half-Heusler MnPtSb; r2SCAN meta-GGA; density ρ 10.30 g/cm³; formation energy with respect to competing phases -40 meV/atom; cohesive energy of the solid 4.43 eV/atom; total DOS at the Fermi energy 0.30 per eV per atom; vs observed: density = 10.38 g/cm³ (C1b, slowly cooled from 850 C, ordered)
La2ZnTiO6 [R-3]; r2SCAN meta-GGA; average Bader charge of La 2.15 e; average Bader charge of Zn 1.37 e; average Bader charge of Ti 2.31 e; average Bader charge of O -1.33 e
V4SiC2S [P-6m2]; PET-OMat-S (machine-learned potential); lowest optical phonon frequency at Γ (imaginary shown as negative) 123.0 cm⁻¹
GeAs2Te4 [R-3m], -1% biaxial strain in the (0001) plane; HLE17; calculated lowest direct band-gap energy E_dir 0.559 eV
half-Heusler HoAuSn, neutral tin vacancy, under tin-rich conditions; r2SCAN meta-GGA (remark: ends as Au on Sn's site beside a vacancy of Au); formation energy E_f 2.73 eV
Sr3Ti2MoO9 [C2/m]; r2SCAN+U; elastic modulus c11 299 GPa; elastic modulus c12 107 GPa; elastic modulus c13 138 GPa; elastic modulus c22 339 GPa; elastic modulus c23 113 GPa; elastic modulus c33 306 GPa
Na2ScO6Cl [R-3]; MACE-MPA-0 (machine-learned potential); lowest optical phonon frequency at Γ (imaginary shown as negative) -211.1 cm⁻¹
Rb3BAs2 [C2/c], (001) surface, ending in Rb over As; r2SCAN+rVV10; energy of the lowest unoccupied surface state below the CBM 0.33 eV; isotropic surface stress f (tensile positive) 0.2 N/m
zircon terbium orthovanadate; vdW-DF-cx; second-order elastic constant C33 315 GPa; second-order elastic constant C44 45.7 GPa; second-order elastic constant C66 15.4 GPa; vs observed: C66 = 13.1 GPa
CaLaPd6 [P-6m2]; r2SCAN meta-GGA; unscreened intraband plasma energy 3.62 eV; unscreened plasma energy (minimum over polarisation directions) 3.51 eV; energy of the lowest-lying plasmon 9.82 eV; solar absorptance of an opaque sample 49 %; luminous transmittance of a 10 nm thick film 28 %; hyperbolic bandwidth 0.00 eV
ZrSnTe [P4/nmm]; r2SCAN + spin-orbit coupling (remark: The undoped crystal's own electrons and holes change the coefficient by 10 μV/K or more up to 10²⁰ per cm³ at 300 K, up to 10²¹ at 600 K and up to 10²¹ at 900 K, and the second set's often at heavier doping and lower temperature too. Those values hang on the overlap, and on giving electrons and holes the same relaxation time. r2SCAN can close a real gap. HSE06 gives these bands no gap); intrinsic electrical conductivity in the a direction divided by the relaxation time at 300 K 120 ×10¹⁸ per Ω m s; intrinsic electrical conductivity in the a direction divided by the relaxation time at 600 K 170 ×10¹⁸ per Ω m s; intrinsic electrical conductivity in the a direction divided by the relaxation time at 900 K 200 ×10¹⁸ per Ω m s; undoped electrical conductivity over relaxation time along the c axis at 300 K 12 ×10¹⁸ per Ω m s; undoped electrical conductivity over relaxation time along the c axis at 600 K 14 ×10¹⁸ per Ω m s; undoped electrical conductivity over relaxation time along the c axis at 900 K 16 ×10¹⁸ per Ω m s
Mg4B6O13 [I-43m]; r2SCAN meta-GGA; bulk elastic modulus 183 GPa